First-principles data

crystal & space group & system & functional & volume [Å³ per atom] & experimental value \\
\hline
CdAlSbTe & R3m, no. 160 & - & r2SCAN+rVV10 & 31.6 & - \\
NiGa$_{2}$Al$_{6}$ & P$\bar{6}$2m, no. 189 & - & PBEsol & 15.8 & - \\
La$_{3}$GaO$_{6}$ & Cmc2$_{1}$, no. 36 & - & r2SCAN+rVV10 & 15.7 & - \\
Hf2TaS5Te & Cm & - & rev-vdW-DF2 & 22.5 & - \\
Pb3Te4 & R-3m & - & rev-vdW-DF2 & 34.3 & - \\
Mg$_{3}$Ca & Fm$\bar{3}$m, no. 225 & - & PBEsol & 25.5 & - \\
ordered In$_{0.5}$Ga$_{0.5}$As$_{0.75}$Sb$_{0.25}$ & P3m1, no. 156 & -1.6% axial strain in the [1$\bar{1}$00] direction & r2SCAN & 27.0 & - \\
LiIn$_{2}$S$_{4}$ & Fd$\bar{3}$m, no. 227 & - & LDA & 20.7 & - \\
Au$_{3}$In & Pm$\bar{3}$m, no. 221 & - & HSE06 & 18.4 & Au3In (Pmmn): volume 17.98 Å³/atom (diffraction) \\
Cu$_{3}$Sn & Immm, no. 71 & - & SG4 & 13.8 & Cu3Sn (Cmcm): volume 14.28 Å³/atom (293 K, diffraction) \\
Mn$_6$YSi$_6$ & P6/mmm & - & r2SCAN & 13.4 & - \\
Lu3PO3 & C2/m & - & r2SCAN & 15.9 & - \\